First-principles data

EuAg5 (P6/mmm) | r²SCAN | theoretical density: 9.02 g/cm3 | energy relative to competing phases: -8 meV per atom | cohesion energy: 2.92 eV atom⁻¹ | total DOS at the Fermi energy: 0.47 per eV per atom
trigonal Al2 As1 P1 (P3m1) | GGA-PBEsol | theoretical density: 3.063 g/cm3 | mean nearest-neighbour (NN) spacing: 2.399 Å | lattice parameter a: 3.942 Å | unit-cell edge length c: 19.32 Å | avg. NN distance at the Al site (4 neighbors): 2.415 Å
tetragonal Cd1 Na1 O1 (P4/nmm) | HSE | formation enthalpy: -0.80 eV atom⁻¹
MnSbSe2I (C2/m) | GGA-PBE | atomic volume: 27.8 Å3/atom [lab value: volume 27.15 Å³/atom (153 K, diffraction)]
tetragonal In5 La1 Rh1 (P4/mmm) | phonons alone in r²SCAN, at 300 K | electron MFP at 300 K from r²SCAN: 13.8 nm
tetragonal F2 S2 Zn3 (I-4m2) | GGA-PBE | theoretical density: 4.04 g/cm3 | energy relative to competing phases: 20 meV per atom | cohesion energy: 3.11 eV atom⁻¹
cubic Cr1 Eu2 O6 Ta1 (Pn-3) | r²SCAN+U | theoretical density: 8.59 g/cm3 | energy relative to competing phases: 11 meV per atom | total DOS at the Fermi energy: 0.11 per eV per atom
hexagonal ZnS | GGA-PBEsol (remark: without LO-TO splitting) | highest-frequency Γ mode without LO–TO splitting: 338 cm⁻¹ [lab value: ZnS (F-43m): highest zone-centre phonon 277 cm⁻¹ (Raman scattering at room temperature)]
orthorhombic F5 H4 K1 (C222<sub>1</sub>) | HSE | calculated electronic band gap: 9.92 eV
rhombohedral Ga1 In3 N4 (R-3m) | GGA-PBEsol | atomic volume: 11.8 Å3/atom
KSrCl3 (R-3) | r²SCAN+rVV10 | atomic volume: 33.0 Å3/atom
PbGa2GeS6 (P1) | r²SCAN | optical dielectric constant: 6.10
Ruddlesden–Popper Cs<sub>3</sub>Cd<sub>2</sub>Cl<sub>7</sub> | r²SCAN | theoretical density: 3.79 g/cm3 | energy relative to competing phases: -1 meV per atom | cohesion energy: 2.97 eV atom⁻¹
trigonal B1 Ga1 P1 Sb1 (P3m1), biaxial ε<sub>∥</sub> = +3%, (0001) plane | GGA-PBEsol | Debye temperature from elastic wave velocities: 427.0 K
tetragonal As2 Ba1 Cu2 (I4/mmm) | r²SCAN | lowest principal plasma energy: 3.37 eV | solar-weighted absorptance of a planar surface: 49 % | plasmonic quality factor −ε<sub>1</sub>/ε<sub>2</sub> at 532 nm: 0.00 | optical reflectivity at a wavelength of 532 nm: 32 % | luminous transmittance in daylight (10 nm film): 62 % | 532 nm reflectivity contrast between light polarizations: 5 points
hexagonal Ga1 Pt1 Y1(10-10) (P-62m), 12.6-Å-thick slab | r²SCAN | surface energy σ: 1.57 J/m²
tetragonal Hg1 Se4 Si1 Tl2 (I-42m) | r²SCAN+rVV10 | formation enthalpy: -0.47 eV atom⁻¹
zinc-blende AlAs | GFN1-xTB (tight binding) | atomic volume: 21.7 Å3/atom [lab value: volume 22.67 Å³/atom (diffraction)]
O3-type NaCoO<sub>2</sub> | GGA-PBEsol (remark: doubtful) | reciprocal of the direction-averaged inverse hole effective mass: 4.048 m_e
trigonal Mo1 N2 W1 (P3m1) | GGA-PBEsol | formation enthalpy: -0.25 eV atom⁻¹
hexagonal C1 Sn3 Zr5 (P6<sub>3</sub>/mcm) | r²SCAN | theoretical density: 7.51 g/cm3 | energy relative to competing phases: -21 meV per atom | cohesion energy: 5.86 eV atom⁻¹ | total DOS at the Fermi energy: 0.64 per eV per atom
half-Heusler HfNiSn (F-43m) | GGA-PBEsol | minimum optical phonon frequency ω<sub>min</sub> at the Γ point (imaginary modes negative): 173.1 cm⁻¹ | average lattice thermal conductivity at 300 K: 18.73 W m-1 K-1 | lattice thermal conductivity (κ<sub>xx</sub> + κ<sub>yy</sub> + κ<sub>zz</sub>)/3 at 300 K with one isotope per element: 19.46 W m-1 K-1 [lab value: thermal conductivity 6.7 W/(m K) (300 K)]
TaN (P-62m), +3% biaxial strain in the (0001) plane | WC (remark: doubtful) | DOS near E<sub>F</sub> (about ±0.2 eV): 0.103 states/eV per atom
orthorhombic Mn2 Ni1 O6 Y1 (Immm), transition: Curie | PBE force theorem | force-theorem Weiss temperature: -91 K
LaBeSi3 (I4mm) | r²SCAN | theoretical density: 4.41 g/cm3 | energy relative to competing phases: 192 meV per atom | cohesion energy: 4.60 eV atom⁻¹ | total DOS at the Fermi energy: 0.35 per eV per atom
tetragonal Fe1 O4 Ta1 (P-42<sub>1</sub>m), transition: Néel | r²SCAN+U linear response | Weiss constant θ from linear-response J<sub>ij</sub>: -436 K [lab value: Fe1 O4 Ta1 (P42/mnm): Curie-Weiss temperature -456 K]
orthorhombic Ga1 Ge1 Lu1 Ni1 (Cmcm), NSP calculation | r²SCAN | formation enthalpy: -0.65 eV atom⁻¹
tetragonal Be2 Co3 Cu1 Si2 (P-4m2) | r²SCAN | shear modulus G: 102 GPa | Young's modulus of elasticity: 263 GPa
tetragonal Ag1 Al2 Cl8 Na1 (I-4) | r²SCAN+rVV10 | theoretical density: 2.74 g/cm3 | cohesion energy: 3.56 eV atom⁻¹
akimotoite (MgSiO<sub>3</sub>) | GGA-PBEsol | elastic stiffness constant C<sub>33</sub>: 352.2 GPa | elastic stiffness constant C<sub>44</sub>: 102.8 GPa | Poisson's ratio from the Hill-averaged bulk and shear moduli: 0.242 | longitudinal acoustic velocity (polycrystalline average): 9.901 km/s | transverse wave speed c<sub>T</sub> in a polycrystalline solid: 5.773 km/s | Debye temperature from elastic wave velocities: 922.2 K [lab value: C33 382 GPa (ilmenite, single crystal), C44 106 GPa (ilmenite structure, 298 K), Poisson's ratio 0.24 (akimotoite), longitudinal speed of sound 10.11 km/s (ilmenite, 298 K, VRH aggregate from single-crystal moduli), transverse speed of sound 5.9 km/s (ilmenite, 298 K, isotropic aggregate (VRH)), Debye temperature 943 K (from elastic constants, from the density and sound velocities measured by Weidner and Ito)]
NaGaTe2 (I4/mcm) | HSE | calculated minimum direct band gap: 1.04 eV
tetragonal La1 Pt1 Si1 (I4<sub>1</sub>md) | isotropic Eliashberg theory in PBEsol | isotropic Migdal–Eliashberg critical temperature: 5.6 K [lab value: superconducting temperature 3.48 K (tI12)]